DFT results

Compound & Symmetry & Case & Functional & Remark & Result & expt. \\
\hline
PtP$_2$S$_6$ & R3, no. 146 & calculated at 600 K & r²SCAN+rVV10 & - & κ-weighted median phonon group velocity for transport along the most conductive direction 2.7 km s⁻¹; median relaxation time τ of the heat carriers in the direction of maximum thermal conductivity 17 ps & - \\
PdSb$_2$ & Pa-3, no. 205 & - & r2SCAN meta-GGA & - & per-atom electron population of the occupied Pd(4d) states 9.2; centroid of the occupied Pd 4d PDOS (E$_F$ = 0) -3.80 eV; per-atom electron population of the occupied Sb(5s) states 1.7; centroid of the occupied Sb 5s PDOS (E$_F$ = 0) -9.23 eV; per-atom electron population of the occupied Sb(5p) states 3.2; centroid of the occupied Sb 5p PDOS (E$_F$ = 0) -3.05 eV & - \\
HfRhIrGa & I-4m2, no. 119 & - & r2SCAN meta-GGA & - & stiffness coefficient c$_{11}$ 300 GPa; stiffness coefficient c$_{12}$ 186 GPa; stiffness coefficient c$_{13}$ 172 GPa; stiffness coefficient c$_{33}$ 329 GPa; stiffness coefficient c$_{44}$ 102 GPa; stiffness coefficient c$_{66}$ 148 GPa & - \\
HfTi2Au9 & P-3m1 & - & r²SCAN+D3(BJ) & - & ΔH$_f$ -0.17 eV atom⁻¹ & - \\
K3UNb2O9 & P-3m1 & - & r²SCAN+U shifted to the HSE06 gap & - & refractive index in the long-wavelength limit 2.14; ion-clamped dielectric constant 4.58; index of refraction n for 589 nm light 2.22; static electronic birefringence 0.002; Δn at 589 nm 0.004; Abbe no. 21 & - \\
La$_2$TiTe & R-3m, no. 166 & constrained to the La$_2$IrTe lattice & r2SCAN meta-GGA & - & magnetic moment 0.55 μB/atom & - \\
BaCrP$_2$O$_7$ & P-1, no. 2 & - & HSE06 hybrid DFT & - & calculated minimum direct band gap 4.73 eV & - \\
HfSi$_2$O$_6$(110) slab & C2/c, no. 15 & - & r2SCAN meta-GGA & - & valence band maximum below the vacuum level 7.21 eV & - \\
ZrS$_2$(001) slab & P2$_1$/m, no. 11 & - & r²SCAN+rVV10 & - & WF 4.77 eV & ZrS2 (P-3m1): work function = 5.2 eV (single crystal, (001) face, photoemission) \\
TaW & Cm, no. 8 & - & PBEsol + spin-orbit coupling & - & ħω_p 6.7 eV; root-mean-square Fermi velocity 0.67 ×10⁶ m/s; D(E$_F$) including both spins 0.63 per eV per atom; electron-phonon coupling parameter λ$_{ep}$ 0.30; electron-phonon coupling parameter for transport 0.28; λ$_{tr}$-weighted median phonon energy 18 meV & - \\
Mn$_4$GeSe$_2$ & I4/mmm, no. 139 & - & r2SCAN meta-GGA & - & magnetic moment 0.00 μB/atom & - \\
FrAsP$_2$O$_8$ & P-3, no. 147 & - & r²SCAN + spin-orbit coupling & - & VB spin splitting 0.00 meV; valence-band linear Rashba/Dresselhaus spin-splitting coefficient 0.00 eV Å; conduction band spin-splitting energy 0.00 meV; spin-splitting parameter α of the conduction band 0.00 eV Å & - \\
Ti2ZnN & Cmcm & (010) surface & r2SCAN meta-GGA & - & γ$_{surf}$ 1.75 J m⁻² & - \\
Gd$_3$Ni$_2$Hg$_2$ & Cmmm, no. 65 & - & r2SCAN meta-GGA & - & magnetic moment 0.00 μB/atom & - \\
Ta$_4$CN$_3$(10-10) slab & P6$_3$/mmc, no. 194 & - & DFT (PBEsol) & - & γ$_{surf}$ 2.91 J m⁻² & - \\
Sr$_2$Cu(AsO$_4$)$_2$ & C2/m, no. 12 & - & HSE06 hybrid DFT & - & calculated minimum direct band gap 4.29 eV & - \\
P63/mmc Ta2AlC(0001) on F-43m CdTe(110) & - & - & r²SCAN+rVV10 & - & minimum distance across the interface d$_{min}$ 2.74 Å; interface dipole (ID) 1.17 eV & - \\
AlB$_4$P$_3$As$_2$ & R3m, no. 160 & - & r2SCAN meta-GGA & - & effective mass of electrons 0.32 mₑ & - \\
Sc$_2$CoIn$_8$ & P4/mmm, no. 123 & - & r2SCAN meta-GGA & - & ε$_1$ at 633 nm -7.4; imaginary part of the dielectric function at 633 nm 31 & - \\
LaPt2Zn & Pmmn & - & r2SCAN meta-GGA & - & average volume per atom 20.8 Å^3/atom & - \\
SrPb3O4 & I4mm & - & DFT (PBEsol) & doubtful: it relaxed to a cell whose proportions differ from the given one's by over 8% & lowest ω$_{opt}$(Γ) (< 0 if imaginary) 54.39 cm^-1 & - \\
P4SO6 & P21/c & - & r²SCAN+D3(BJ) & - & shortest bond length from P to its first coordination sphere 1.596 Å; longest P bond length in the first coordination shell 1.682 Å & - \\
Sr$_4$Cr$_3$O$_{10}$ & I4/mmm, no. 139 & - & r²SCAN+U & - & energy above the convex hull 20 meV atom⁻¹; D$_{calc}$ 5.46 g/cm3 & - \\
FeAsO$_4$ & I-4, no. 82 & - & r²SCAN+U & - & energy above the convex hull 46 meV atom⁻¹; D$_{calc}$ 3.03 g/cm3 & FeAsO4 (monoclinic, P21/c): density = 4.32 g/cm³ (single crystal, specific gravity) \\
Na$_2$SrGeI$_6$ & R3, no. 146 & - & HSE06 hybrid DFT & - & calculated smallest direct gap 3.833 eV & - \\
SrFeF$_6$ & R-3, no. 148 & - & DFT (PBEsol) & doubtful: two programs disagree under PBEsol & magnetic moment 0.50 μB/atom & - \\
La$_3$Zn$_3$Al$_2$ & Cmcm, no. 63 & - & r2SCAN meta-GGA & - & width of the hyperbolic region 0.00 eV; interband ε$_2$ averaged over 800–2500 nm 42 & - \\
Mg3ZnSi2O8 & Cm & +2% uniaxial strain along [001] & HSE06 hybrid DFT & - & lowest ω$_{opt}$(Γ) (< 0 if imaginary) 80.73 cm^-1 & - \\
CaNi$_2$Ga$_5$ & Immm, no. 71 & - & r2SCAN meta-GGA & - & optical absorption per unit volume of a small spherical particle in water between 400 and 700 nm 16 μm²/μm³; optical absorption per unit volume of a small spherical particle in water between 700 and 1350 nm 4.2 μm²/μm³ & - \\
NiMn$_2$S$_4$ & Imma, no. 74 & - & r2SCAN meta-GGA & - & average discharge voltage to a 0.05 V cutoff vs. Li metal 1.62 V; Li storage capacity down to 0.05 V 722 mAh/g; volume change on Li uptake down to 0.05 V 82 % & - \\
orthorhombic PdGe & - & - & AM05 & - & D(E) averaged from about 0.2 eV below to about 0.2 eV above E$_F$ 0.247 states/eV per atom & - \\
PrCoB & P4/nmm & - & r²SCAN+rVV10 & 4f moments left out; the magnetic order is undecided & largest local moment 0.06 Bohr magnetons; saturation magnetisation μ_0M_s 0.07 T; magnitude of the spin polarization at the Fermi level 5 % & - \\